Computed values

We ran r2SCAN+rVV10 on Mg2TeSe (I-42d) and found that its volume V at T = 300 K is 29.68 A^3/atom, its density at 300 K is 3.57 g cm⁻³, its B_static is 44 GPa, its bulk modulus B at 0 K is 44 GPa, its bulk modulus B at 300 K is 43 GPa and its isobaric heat capacity at 300 K is 93.2 J/(mol K). We ran DFT (r2SCAN) on Al5C3N (P6_3/mmc) and found that its volume V at T = 300 K is 11.22 A^3/atom, its density at 300 K is 3.04 g cm⁻³, its B_static is 180 GPa, its bulk modulus B at 0 K is 175 GPa, its bulk modulus B at 300 K is 173 GPa and its isobaric heat capacity at 300 K is 148.5 J/(mol K). In the lab, Al5C3N (P63mc) shows a volume of 11.22 Å³/atom (diffraction) and a density of 3.039 g/cm³ (X-ray density, X-ray diffraction). When kotoite-type Mn3(BO3)2 is calculated with r2SCAN+U, the volume V at T = 300 K is 10.60 A^3/atom, the density at 300 K is 4.02 g cm⁻³, the B_static is 132 GPa, the bulk modulus B at 0 K is 128 GPa, the bulk modulus B at 300 K is 125 GPa and the isobaric heat capacity at 300 K is 189 J/(mol K). Measurements on it find a volume of 10.35 Å³/atom (diffraction) and a density of 4.09 g/cm³ (jimboite, calculated from X-ray cell). We ran r2SCAN+rVV10 on SnS2 (R-3m) and found that its volume V at T = 300 K is 23.36 A^3/atom, its density at 300 K is 4.33 g cm⁻³, its B_static is 25 GPa, its bulk modulus B at 0 K is 24 GPa, its bulk modulus B at 300 K is 22 GPa and its isobaric heat capacity at 300 K is 68.1 J/(mol K). In experiments on SnS2 (P-3m1), the bulk modulus is 27.9 GPa and the heat capacity is 70 J/(mol K) (298 K). In experiments on SnS2 (berndtite, P-3m1), the density is 4.5 g/cm³ (synthetic). When Ni2Sc2O7 (Fd-3m) is calculated with r2SCAN+U, the volume V at T = 300 K is 9.71 A^3/atom, the density at 300 K is 4.96 g cm⁻³, the B_static is 232 GPa, the bulk modulus B at 0 K is 225 GPa, the bulk modulus B at 300 K is 222 GPa and the isobaric heat capacity at 300 K is 197 J/(mol K). When InGaN2 (Pmc21) is calculated with DFT (r2SCAN), the volume V at T = 300 K is 13.45 A^3/atom, the density at 300 K is 6.56 g cm⁻³, the B_static is 165 GPa, the bulk modulus B at 0 K is 161 GPa, the bulk modulus B at 300 K is 160 GPa and the isobaric heat capacity at 300 K is 74.8 J/(mol K).